DFT results

* YAlO3 in Pnma, -0.5% biaxial strain in the (001) plane: r²SCAN theoretical energy gap 6.2 eV
* Ca2(C2)(CN2) in C2/m, #12: PBEsol theoretical minimum direct band gap 3.20 eV
* ordered Mg0.25Cd0.75Se in P-43m, #215, (210) slab, terminated by half a layer of Cd over half a layer of Se, Mg (out of MgCd) and 2 Se, from the bulk band edges: r2SCAN+rVV10 surface EA 4.3 eV
* CdZnTe2(001)–TaNi2Ga interface: r²SCAN specific interfacial energy 0.95 J/m²
* Ta4N5 in I4/m, #87: r²SCAN elastic compliance sum S11 + S12 at 0 K 1.52 1/TPa, S13 at 0 K -0.30 1/TPa, S33 at 0 K 1.48 1/TPa
* ditantalum pentoxide in C2/m, #12: HSE06 theoretical energy gap 4.7 eV; vs measured: Ta2O5 (phase not stated): band gap = 3.9 eV
* ATH in P2_12_12_1, #19: r²SCAN atomic volume 7 Å^3/atom; vs measured: Al(OH)3 (P21/c): volume = 7.64 Å³/atom (diffraction)
* samarium(III) iodate in P2_1/c, #14, Mg replacing Sm: r2SCAN with HSE06 band edges (remark: further charges may be stable) spectral width of the emission at T = 300 K (e⁻ capture, initial q = 0) 0.69 eV
* C12H18MnO14S2 in P-1, #2: r2SCAN+SOC spin-only magnetisation 0.13 T
* Fr2LiGaF6 in P-3m1, #164: r2SCAN shifted to the HSE06 gap static refractive index n(0) 1.52, ion-clamped dielectric constant 2.30, optical constant n at 589 nm 1.52, long-wavelength Δn 0.002, Δn(589 nm) 0.002, Abbe value 90
* Hf3Ge in P4_2/n, #86, T = 600 K: r²SCAN size of cubic forces relative to harmonic forces in per cent for classical thermal motion 19, percentage contribution of four-phonon processes to the scattering of heat-carrying phonons 14, wave-like tunneling share of κ_L in percent 20
* MnFe4Ga3 in I4/mmm: r²SCAN formation energy from the elements -0.1 eV/atom
* CaPtZnGe2 in I-4m2, #119: r²SCAN ρ 7.97 g/cm^3
* A15 Ta3Au: r²SCAN atomic volume 18 Å^3/atom; vs measured: volume = 17.78 Å³/atom (diffraction)
* Co2Sc3B2N3 in I4/mmm: r²SCAN ħω_p (intraband, unscreened) 3.01 eV, minimum Drude plasma frequency over polarization directions 2.28 eV, position of the lowest plasmon resonance 11.82 eV, fraction of incident sunlight absorbed by an opaque specimen 57 %, daylight transmittance of a 10 nm film 37 %, spectral width of the hyperbolic regime 0.00 eV
* SmMnO3 in Pnma, at 300 K: r2SCAN+U size of cubic forces relative to harmonic forces in per cent for classical thermal motion 15, percentage contribution of four-phonon processes to the scattering of heat-carrying phonons 4, wave-like tunneling share of κ_L in percent 6